| Crystal | Symmetry | Case | experiment | Functional | Remark | Result |
|---|---|---|---|---|---|---|
| C17H17N3O | P21 | - | - | r²SCAN+rVV10 shifted to the HSE06 gap | - | zero-frequency electronic refractive index 1.78; optical dielectric constant 3.17; n(589 nm) 1.83; long-wavelength Δn 0.237; birefringence at 589 nm 0.273; V-number 22 |
| BaLiB3S6 | Cc, monoclinic | - | - | DFT-r2SCAN | - | maximum phonon frequency 957 cm-1; frequency of the uppermost LO branch as q → 0 957 cm-1; phonon band centre 349 cm-1; ΘD from the first moment of the phonon DOS 669 K; widest gap in the phonon density of states 323 cm-1; phonon zero-point energy EZP 64.9 meV per atom |
| TaW4Si10 | I4/mmm | - | - | DFT-r2SCAN | - | ΔHf -0.33 eV per atom |
| N2H7ZnPO4 | P2_1/c, monoclinic | - | - | r²SCAN+rVV10 | - | G 17.8 GPa; modulus of elasticity 45.7 GPa; ν 0.29; density 2.53 g/cm3; bulk modulus (K) 35.7 GPa; universal elastic anisotropy index 0.42 |
| Al3InGd | I4mm, tetragonal | - | - | DFT-r2SCAN | not the ground state | V/N 21.5 Å³/atom |
| C4H8Li2O8 | P-1, triclinic | - | - | DFT-HSE06 | - | theoretical Eg^dir 6.46 eV; theoretical energy gap including spin-orbit interaction 6.45 eV |
| C6H6NO5P | Fdd2, orthorhombic | - | - | r²SCAN+rVV10 | - | formation energy relative to the convex hull 198 meV per atom; cohesive energy (E_coh) 5.09 eV per atom; density 1.87 g/cm3 |
| Y2OS2 | P21/c | - | - | DFT-r2SCAN | - | electron Fröhlich coupling constant 3.23; polaron binding energy for electrons 157 meV; Fröhlich electron-phonon coupling parameter for holes 2.08; hole polaron binding energy 100 meV; ⟨ħω_LO⟩ 47 meV |
| MoNb5Sb2 | P-4m2, tetragonal | - | - | DFT-r2SCAN | - | interband ε2 at 3 eV 24; interband ε2 at 5 eV 10 |
| NaMnZr2F11 | C2/m | - | - | DFT-HSE06 | - | size of the largest magnetic moment inside any manganese atomic sphere 4.29 Bohr magnetons |
| Ag2Y5 | C2/c, monoclinic | - | - | DFT-r2SCAN | - | Y 4d electron count per atom (filled states) 2.1; occupied Y 4d band center relative to the Fermi level -1.06 eV; Ag 4d electron count per atom (filled states) 9.7; occupied Ag 4d band center relative to the Fermi level -5.36 eV |
| BaZr2N3 | Immm | - | - | DFT-r2SCAN | - | average atomic basin volume of barium from Bader analysis 23.6 Å³; average atomic basin volume of zirconium from Bader analysis 12.3 Å³; average atomic basin volume of nitrogen from Bader analysis 15.6 Å³ |
| RuWP2 | P63/mmc | - | - | DFT-HSE06 | - | softest optical mode frequency at q = 0 (negative if unstable) 96.92 cm-1 |
| CuO | P4_2/mmc, tetragonal | - | CuO (C2/c): volume 9.85 Å³/atom (diffraction) | DFT-HSE06 | - | V/N 10.9 Å³/atom |
| Hg26SiCS26 | F-43m, cubic | spin polarisation off | - | HSEsol | - | ΔHf -0.19 eV per atom |
| HgYCsSe3 | Cmcm, orthorhombic | temp. 300 K | - | r²SCAN+rVV10 | - | cubic anharmonic force as a percentage of the harmonic force at classical thermal displacements 23; percentage contribution of four-phonon processes to the scattering of heat-carrying phonons 14; percentage contribution of tunneling to thermal conductivity 9 |